According to DFT (r2SCAN), ScZrNiRu (#47) has a PDOS(E$_F$) of scandium 3d orbitals per eV per atom of Sc of 0.43, a PDOS(E$_F$) of zirconium 4d orbitals per eV per atom of Zr of 0.66, a PDOS(E$_F$) of nickel 3d orbitals per eV per atom of Ni of 0.74 and a PDOS(E$_F$) of ruthenium 4d orbitals per eV per atom of Ru of 0.32.
According to hybrid DFT (HSE06), ordered In$_{0.5}$Ga$_{0.5}$Sb$_{0.25}$As$_{0.75}$ (#156) has an E$_{form}$ of -0.33 eV/atom.
In the lab, unstrained CuNbO3 (C2/m) shows a volume of 13.54 Å³/atom (diffraction). According to DFT (r2SCAN), CuNbO$_3$ (#12) ((001) in-plane biaxial strain of +2.4%) has a V/N of 14.3 Å³ per atom.
At the SOGGA level, KAg$_2$CuO$_2$ (#139) shows a lowest optical phonon frequency at Γ (imaginary shown as negative) of 36.43 1/cm.
At the DFT (r2SCAN) level, CdO (Fm-3m) (at 300 K) shows a phononic part of the thermal conductivity of 12 W/(m·K), a lattice contribution to thermal conductivity in the isotopically pure limit of 12 W/(m·K), a phonon thermal conductivity κ$_{ph}$ in grains of size 100 nm of 6.2 W/(m·K), a phonon thermal diffusivity D$_{ph}$ of 4.2 mm²/s, an isochoric volumetric heat capacity of 2.83 MJ/(m³ K) and a C$_v$-weighted anharmonic phonon linewidth as % of frequency of 5.6.
According to hybrid DFT (HSE06), interstitial vanadium diffusion in rutile SnO$_2$ (charge state +4, unpaired electrons: 1) (remark: this method missed its lab check) has an E$_{mig}$ for diffusion along [0 0 1] of 0.63 eV.
According to OFR2, Zr$_3$C$_2$N (#71) has an electronic density of states near the Fermi level (within about 0.2 eV) of 0.207 states/eV per atom.
At the DFT (r2SCAN) level, TaCu$_4$Au (#216) shows a stiffness matrix element C$_{11}$ of 308 GPa, a stiffness matrix element C$_{12}$ of 142 GPa and a stiffness matrix element C$_{44}$ of 101 GPa.